Computed values

1. alpha-Zn2V2O7, mobile holes (h⁺): r2SCAN + spin-orbit coupling thermoelectric power (TEP) at 900 K with doping of 1e+18 per cubic centimetre 758 μV/K, thermoelectric power (TEP) at 900 K with doping of 1e+19 per cubic centimetre 560 μV/K, thermoelectric power (TEP) at 900 K with doping of 1e+20 per cubic centimetre 362 μV/K, thermoelectric power (TEP) at 900 K with doping of 1e+21 per cubic centimetre 164 μV/K
2. Ca2HfSnO6 (space group P2_1/c): r2SCAN average Bader charge of Ca 1.60 e, average Bader charge of Hf 2.69 e, average Bader charge of Sn 2.57 e, average Bader charge of O -1.41 e
3. SrYAgSeS2 (space group Cmcm), electrons in the conduction band: r2SCAN + spin-orbit coupling thermoelectric power (TEP) at 900 K with doping of 1e+18 per cubic centimetre -644 μV/K, thermoelectric power (TEP) at 900 K with doping of 1e+19 per cubic centimetre -446 μV/K, thermoelectric power (TEP) at 900 K with doping of 1e+20 per cubic centimetre -253 μV/K, thermoelectric power (TEP) at 900 K with doping of 1e+21 per cubic centimetre -96 μV/K
4. VMoIr2 (space group P4/mmm): r2SCAN EFG tensor eigenvalue Vzz for V 1.71 ×10²¹ V/m², asymmetry parameter η of the V EFG tensor 0.00, absolute value of eQV_zz/h at the vanadium nucleus 2.15 MHz, maximum vanadium nuclear quadrupole resonance (NQR) frequency 0.460 MHz
5. GaAlN2 (space group P3m1): r2SCAN electronic part of the relative permittivity (εel) 4.76, frequency of the softest optical mode at the Brillouin-zone center 191 cm^-1, highest zone-centre vibrational frequency including the LO shift 836 cm^-1, mean polar phonon frequency 589 cm^-1; vs observed: Al0.5Ga0.5N (alloy, P63mc): electronic permittivity 4.4 (film, in the basal plane, infrared ellipsometry)
6. Y2ZnS4 thiospinel, mobile holes (h⁺): HSE06 + spin-orbit coupling thermoelectric power (TEP) at room temperature with doping of 1e+18 per cubic centimetre 549 μV/K, thermoelectric power (TEP) at room temperature with doping of 1e+19 per cubic centimetre 353 μV/K, thermoelectric power (TEP) at room temperature with doping of 1e+20 per cubic centimetre 174 μV/K, thermoelectric power (TEP) at room temperature with doping of 1e+21 per cubic centimetre 65 μV/K
7. TaRhCu4 (space group F-43m): SevenNet-l3i5 (machine-learned potential) vL (polycrystal) 4.858 km s⁻¹, transverse sound velocity vt of the polycrystalline aggregate 1.998 km s⁻¹, θD from the mean sound velocity 288.0 K
8. NaYAs2O7 (space group C2), uniaxial strain ∥ [100]: -2%: DSH calculated energy gap 8.21 eV
9. alpha-Al2O3, Si–Zn defect pair (Si_Al–Zn_Al): PBE0 (remark: some electrons of Si_Al–Zn_Al(-4) may be the host's own; Si_Al–Zn_Al(-4) may not be converged) (2-/4-) level relative to the valence band maximum 8.47 eV
10. NiCuSn2 (space group Pmma): r2SCAN Sn 5p orbital occupancy per atom 2.7, centre of gravity of the occupied Sn 5p states with respect to the Fermi energy -3.45 eV
11. GdVO4(100)/ZnSnSb2(101) interface: r2SCAN+rVV10 interface separation energy 0.43 J/m², d_min (film–substrate) 2.04 Å, interface dipole potential step ΔV 0.01 eV
12. FeOF (space group I4_1/a): r2SCAN+U hole eff. mass (ab plane) 3.6 mₑ, hole effective mass along the c axis 2.2 mₑ